{"formula": "Mo2 Se1 Te3", "sg": "P3m1, no. 156", "case": "free carriers (electrons)", "xc": "r²SCAN with spin–orbit coupling", "remark": "The undoped crystal's own electrons and holes change the coefficient by 10 μV/K or more up to 10¹⁸ per cm³ at 600 K and up to 10¹⁹ at 900 K, and the second set's often at heavier doping and lower temperature too. Those values hang on the gap, and on giving electrons and holes the same relaxation time. r2SCAN usually makes a gap too narrow. HSE06 gives these bands a gap of 0.95 eV", "highest power factor normalised by the relaxation time at 300 K with a Seebeck coefficient of magnitude no less than 100 microvolts per K [×10¹⁰ W/(m K² s)]": 14}
{"formula": "Ni1 Zn1 Zr1", "sg": "P-62m, no. 189", "xc": "r²SCAN", "unscreened Drude ħω_p [eV]": 3.75, "lowest principal unscreened plasma frequency [eV]": 3.18, "position of the lowest plasmon resonance [eV]": 15.04, "solar absorptance of an opaque sample [%]": 41, "visible transmittance T_vis at a film thickness of 10 nm [%]": 16, "spectral width of the indefinite-permittivity range [eV]": 0.00}
{"formula": "Au1 Ga3 La2", "sg": "Fmmm, no. 69", "xc": "r²SCAN", "spectral reflectance R(λ) at 450 nm [%]": 44, "spectral reflectance R(λ) at 550 nm [%]": 45, "spectral reflectance R(λ) at 633 nm [%]": 44, "spectral reflectance R(λ) at 650 nm [%]": 45}
{"formula": "CsGaSe2", "sg": "C2/c", "xc": "r²SCAN50", "computed bandgap energy [eV]": 5.94}
{"formula": "SrIrO3", "sg": "Cmcm", "xc": "vdW-DF-cx", "magnetic moment [μ_B/atom]": 0.04}
{"formula": "Co1 H1 Pt1 V2", "sg": "P4/mmm, no. 123", "xc": "r²SCAN", "Co quadrupolar coupling magnitude [MHz]": 49.8, "highest Co NQR frequency [MHz]": 10.6, "EFG tensor eigenvalue Vzz for H [×10²¹ V/m²]": -0.50, "ηQ(H)": 0.07, "H quadrupolar coupling magnitude [MHz]": 0.034, "highest H NQR frequency [MHz]": 0.026}
{"formula": "Br5 Cs2 V1", "sg": "I4mm, no. 107", "xc": "r²SCAN with spin–orbit coupling", "magnetization due to electron spin [T]": 0.08}
{"formula": "Cu1 Ga2 Ir2 Mn1 V2", "sg": "P-4m2, no. 115", "xc": "r²SCAN", "computed band gap with SOC [eV]": 0.00}
{"formula": "Al2 Cr1 S4", "sg": "P-1, no. 2", "case": "at a temperature of 300 K", "xc": "r²SCAN", "phonon thermal conductivity in the a direction inside one 100 nm grain [W m-1 K-1]": 3.0, "κL along b in a single 100 nm grain [W m-1 K-1]": 2.7, "c-axis lattice thermal conductivity of a single 100 nm grain [W m-1 K-1]": 2.3}
{"formula": "D022 TiAl3", "sg": "I4/mmm, no. 139", "xc": "GGA-PBE", "ΔHf [eV per atom]": -0.40, "observed": "formation enthalpy -148 kJ/mol, or -0.383 eV per atom (at 298 K, by direct reaction calorimetry)"}
{"formula": "LaYSb", "sg": "P4/nmm", "case": "121Sb Mössbauer spectrum", "xc": "r²SCAN+rVV10", "isomeric shift of Sb referred to InSb [mm/s]": 1.61, "ηQ(Sb)": 0.00}
{"formula": "Ba1 Ca1 Ga2 Mg2", "sg": "P-3m1, no. 164", "xc": "r²SCAN", "ΔHf [eV per atom]": -0.35}
{"formula": "wurtzite ZnO", "sg": "P63mc", "case": "Cu on Zn's site", "xc": "HSE", "emission linewidth at 300 K for electron capture by the +1 charge state [eV]": 0.53}
{"formula": "B2 Ir3 La1(11-22) surface", "sg": "P6/mmm, no. 191", "xc": "r²SCAN", "electron work function [eV]": 3.56}
{"formula": "O14 Tl3 V5", "sg": "P31m, no. 157", "xc": "r²SCAN", "maximum longitudinal piezoelectric stress coefficient [C/m2]": 0.84, "effective d33 along the optimum direction [pC/N]": 21.6, "max. piezo charge constant d (shear mode) [pC/N]": 43.2, "hydrostatic piezoelectric strain coefficient (magnitude) [pC/N]": 14.3, "longitudinal piezoelectric g constant maximised over direction [mV m/N]": 165, "maximum piezoelectric coupling k² for the thickness mode [%]": 6.2}
{"formula": "Ag2 Ba1 O3", "sg": "Pmmn, no. 59", "xc": "r²SCAN", "ρ_calc [g/cm³]": 6.50}
{"formula": "Au1 Ir2 La4", "sg": "Pnma, no. 62", "xc": "r²SCAN", "volume per atom [Å3/atom]": 29.1}
{"formula": "C1 Nd1 Rh3", "sg": "Pm-3m, no. 221", "case": "free carriers (electrons)", "xc": "HSE", "max. power factor/τ (T = 300 K) [×10¹⁰ W/(m K² s)]": 0.54, "max. power factor/τ (T = 600 K) [×10¹⁰ W/(m K² s)]": 2.0, "max. power factor/τ (T = 900 K) [×10¹⁰ W/(m K² s)]": 3.9}
{"formula": "Co1 Ge1 Li1 Ti1", "sg": "F-43m, no. 216", "xc": "r²SCAN", "splitting of the top two valence bands [eV]": 0.00}
{"formula": "Ge2 S1 Se1(0 0 1) surface", "sg": "P21/m, no. 11", "case": "top layer Ge, then Se", "xc": "r²SCAN+rVV10", "displacement of surface germanium atoms away from the middle of the slab [Å]": -0.04}
{"formula": "MgIr2Ga2", "sg": "P4/mbm", "xc": "r²SCAN", "absorption cross section per particle volume (C_abs/V) for a small sphere immersed in water, 400 to 700 nm [μm²/μm³]": 16, "absorption cross section per particle volume (C_abs/V) for a small sphere immersed in water, 700 to 1350 nm [μm²/μm³]": 7.2}
{"formula": "Au1 Na1 Te1", "sg": "P63mc, no. 186", "xc": "PET-MAD-S 1.6 (machine-learned potential)", "remark": "doubtful; without LO-TO splitting", "highest phonon wavenumber at q = 0 (without LO–TO splitting) [cm⁻¹]": 142}
{"formula": "Ga7AlAs8", "sg": "F-43m", "case": "Mg on Ga's site, site 24g at 0.0 0.25 0.25, in the growth that favours it most", "xc": "r²SCAN with HSE06 band edges", "E_f(q = 0, EF = E_VBM) [eV]": 1.07, "E_f(q = -1, EF = E_VBM) [eV]": 1.11}
{"formula": "Co8 Mg1 Sc3", "sg": "R3m, no. 160", "xc": "r²SCAN with spin–orbit coupling", "magnetocrystalline anisotropy constant [MJ/m³]": 0.097, "E_MAE [meV per magnetic atom]": 0.012, "anisotropy field [T]": 0.34, "κ (magnetic hardness)": 0.49, "upper limit of the energy product [kJ/m³]": 102, "magnetization due to electron spin [T]": 0.72}